Task: estimate the DFT (PBE) result for cubic Cl2Sr (under uniaxial strain of -1.5% in the [111] direction).
Answer: mean atomic volume 29 Å³ per atom
When unstrained Cl2Sr (Fm-3m) is measured, the volume is 28.30 Å³/atom (diffraction).

Q: What does r2SCAN+rVV10 give for Bi2Cs2InLi (#72)?
A: The mean atomic volume is 38 Å³ per atom.